At the r2SCAN+rVV10 level, C₈H₁₁N₇O₅ (P-1) shows a me* at 2° from b of 4.4 m_e.

According to r²SCAN, the (20-21) facet of scandium monoselenide (ScSe) (P6₃/mmc) has a surface energy of 0.94 J/m2.

At the r2SCAN+U and HSE06 level, the copper magnesium manganese oxide CuMgMn₃O₈ (Cm) shows a high-frequency dielectric constant of 5.16, an ionic contribution to the dielectric constant of 6.76, an optical index n of 2.27, a Δn of 0.377, a sub-bandgap reflectance of 0.151 and an electronic polarizability αe of 19.4 Å³ per formula unit.

At the r2SCAN+SOC level, TlI-type tin(II) sulfide (remark: The undoped crystal's own electrons and holes change the coefficient by 10 μV/K or more up to 10¹⁸ per cm³ at 600 K and up to 10¹⁹ at 900 K, and the second set's often at heavier doping and lower temperature too. Those values hang on the gap, and on giving electrons and holes the same relaxation time. r2SCAN usually makes a gap too narrow. HSE06 gives these bands a gap of 0.55 eV) shows a σc/τ (undoped, 300 K) of 0.0059 ×10¹⁸ per Ω m s, a σc/τ (undoped, 600 K) of 0.31 ×10¹⁸ per Ω m s and a σc/τ (undoped, 900 K) of 1.5 ×10¹⁸ per Ω m s.

According to r²SCAN, the strontium niobium oxide Sr₂Nb₂O₅ (Ibam) has a theoretical density of 5.72 g/cc, a decomposition energy (negative if stable) of 44 meV/atom, a cohesive energy Ec of 6.28 eV per atom and a total density of states (TDOS) at EF of 0.24 per eV per atom.

According to HSE, Ba3In2O6 (I4/mmm) (+3% shear strain between [110] and [001]) has a lowest ω_opt(Γ) (< 0 if imaginary) of 57.53 cm⁻¹.

At the r²SCAN level, niobium-germanium (Nb₃Ge) (P4₂/n) (NSP calculation) shows an average volume per atom of 17.5 Å3/atom. As measured, Nb3Ge (Pm-3n) has a volume of 17.25 Å³/atom (diffraction).

According to HSE, the thallium iron selenide Tl₂FeSe₂ (Ibam) (with the lattice vectors of K₂FeSe₂) has a largest single-site spin moment (m_max) of 3.542 μ_B.

According to MACE-MPA-0 (machine-learned potential), Co13Fe3 (Amm2) has a ΔEf of 0.02 eV per atom.

According to r2SCAN+U shifted to the HSE06 gap, the strontium nickel indium oxide Sr₃NiInO₆ (C2/c) has a long-wavelength refractive index of 2.03, a high-frequency dielectric constant of 4.12, a refractive index at a wavelength of 589 nm of 2.13, a long-wavelength birefringence of 0.182, an optical birefringence at 589 nm of 0.255 and a photon energy hν at the 1 per micron onset of direct absorption of 2.47 eV.

At the PET-OMat-S (machine-learned potential) level, Ru5RhAl6 (Cmmm) shows an incompressibility of 194 GPa.

At the r2SCAN+rVV10 level, the cubic Lu₂O₃(110)/cubic NiSi₂(110) interface (remark: this method missed its lab check) shows a bulk static εzz of the film material (z along the film normal) of 11.8 and an ion-clamped dielectric constant of the film's bulk crystal perpendicular to the film plane of 3.94.

According to r2SCAN+U, the potassium sodium neptunium oxide KNaNpO₃ (P2₁/m) has a dNN(Np–O) of 2.08 Å, a dNN(Na–O) of 2.38 Å and a dNN(K–O) of 2.63 Å.

According to r2SCAN+rVV10 shifted to the HSE06 gap, C26H6F4N4S4 (P-1) has an ideal solar cell efficiency for a 0.5 μm thick absorber with direct absorption only of 20.3 %.

At the r²SCAN level, intermetallic TaNiRuPd (Pmmm) shows a reflectivity for light of wavelength 450 nm of 63 %, a reflectivity for light of wavelength 550 nm of 64 %, a reflectivity for light of wavelength 633 nm of 64 % and a reflectivity for light of wavelength 650 nm of 64 %.

At the r²SCAN level, perovskite calcium zirconium sulfide (Pnma) shows a static k value of 45.6.

According to AM05, the tin zirconium bromide SnZrBr₆ (R-3) has an electron band mass of 0.50 m_e.

According to AM05, LaRu2GeSi (I4mm) has an average volume per atom of 17.8 Å3/atom.

At the r2SCAN+U+rVV10 level, the nickel vanadium fluoride NiV₂F₁₂ (P-1) shows a mean net atomic charge of Ni from Bader analysis of 1.57 e, a mean net atomic charge of V from Bader analysis of 2.65 e and a mean net atomic charge of F from Bader analysis of -0.57 e.

According to r²SCAN, Ti2Mo (I4/mmm) has a magnetic transition temperature (MFA) of 168 K and a Curie–Weiss θ of 168 K.

At the GGA-PBEsol level, In₄GeSb₂Se (I-42m) shows an incompressibility of 44 GPa.

At the r²SCAN level, the strontium platinum oxide SrPtO₃ (Pnma) (elements: metals) shows an E_form of the lowest-energy stoichiometric antisite pair of 3.30 eV.

At the r²SCAN level, the calcium platinum zinc antimonide Ca₂Pt₄ZnSb₃ (P-4m2) shows a dNN(Pt–Sb) of 2.57 Å, a dNN(Pt–Zn) of 2.61 Å and a dNN(Ca–Sb) of 3.41 Å.

At the r²SCAN level, the lanthanum rhenium oxide La₃Re₂O₉ (P-1) shows a valence-band separation Ev1 − Ev2 of 0.74 eV.

At the r2SCAN+rVV10 level, PdGeSe₃ (C2/m) (temp. 300 K) shows a cubic-to-harmonic force ratio in percent at classical thermal displacements of 17, a percent of heat-carrying phonon scattering due to four-phonon processes of 15 and a percentage contribution of tunneling to thermal conductivity of 1.

At the r2SCAN+U level, the lithium iron chloride Li₆FeCl₈ (I4/mmm) shows a ΔEf of -1.89 eV per atom.

At the r2SCAN+rVV10 level, the hexagonal TaS₂(0001)/tetragonal BaAl₂Te₄(100) interface shows a shortest distance across the interface of 3.43 Å and a dipole-induced potential shift at the interface of 0.608 eV.

According to GGA-PBEsol, a neutral nitrogen interstitial defect in Nb₂SC MAX phase (relative to the pure elements, supercell of 32 atoms) has an energy of formation of 2.26 eV.

According to r²SCAN, Ni8RuTe8 (Fm-3m) has an incompressibility of 98 GPa.

At the r2SCAN+rVV10 level, C₁₀H₆N₂O₆Re₂ (P2₁/m) shows a n(N 2p) per atom summed over filled states of 2.9, a band center ε_2p − E_VBM of occupied N states of -5.25 eV, a n(H 1s) per atom summed over filled states of 0.8 and a band center ε_1s − E_VBM of occupied H states of -4.61 eV.

According to GGA-PBEsol, intermetallic NbWCu₂Al₄ (C2) has a D(E) averaged from about 0.4 eV below to about 0.4 eV above EF of 0.595 states/eV per atom.

At the r²SCAN level, MgAs2O6 (P-31m) shows an electron band mass of 0.40 m_e.